| crystal | space group | case | functional | result | lab value |
|---|---|---|---|---|---|
| MgSiO₃ | Ibam | - | optB86b-vdW+U | hole mass (harmonic mean over directions) 2.131 m_e | - |
| InMo₃S₃ | P6₃/m | - | r2SCAN+rVV10 | density 5.93 g/cm³; energy above competing phases 41 meV/atom; cohesive energy 4.87 eV/atom | - |
| PdH₂S₄O₁₄ | P2₁/c | - | r2SCAN+rVV10 | site moments (Pd) 1.40 μB | - |
| Ba₂MnAlN₃ | P2₁ | - | DFT (r2SCAN) | largest atomic moment 3.54 μB; magnetisation 0.00 T; lead of parallel spins over the best other order -85 meV per magnetic atom | - |
| InP | - | Si dopant on an In site complexed with a Be dopant on an In site (Si_In–Be_In) | DFT (r2SCAN) | binding energy (positive if they attract) (Be_In(-1) + Si_In(+1) → Be_In–Si_In(0)) 0.20 eV | - |
| Al₅N₂P₃ | Imm2 | - | DFT (r2SCAN) | volume 15.8 Å³/atom | - |
| CsGaCr₂O₈ | P-3m1 | - | hybrid DFT (HSE06) | calculated least direct gap 3.93 eV; calculated band gap with spin-orbit coupling 3.87 eV | - |
| MnPS₃ | C2/m | - | r2SCAN0 | spin moment of Mn 4.52 μB | ordered moment 4.43 μB (monoclinic layered, antiferromagnetic, for Mn, neutron powder diffraction) |